compound	symmetry	system	method	mean atomic volume [Å3/atom]	measured
Ni0.25Ca0.75Nb2O6	Pbcn	random mixed crystal	r²SCAN+U	12.3	-
tetragonal MoO5P	P4/n	-	r²SCAN+U	11.7	MoO5P (Cc): volume = 12.23 Å³/atom (300 K, diffraction)
monoclinic NbLi2OF5	C2	-	r2SCAN meta-GGA	15.6	-
rhombohedral Y3LaTl4Te8	R-3m	-	r²SCAN+rVV10	34.9	-
tetragonal Cu2PdHf2	I4/mmm	-	HSE03	16.5	-
TiVCSi	P-3m1	-0.8% uniaxial strain along [0001]	HSE06 hybrid DFT	11.7	-
orthorhombic iridium monoboride	Cmcm	+1.5% biaxial strain parallel to (010)	r2SCAN meta-GGA	11.7	-
trigonal BeCuTe2	P-3m1	-	optB86b-vdW	23.9	-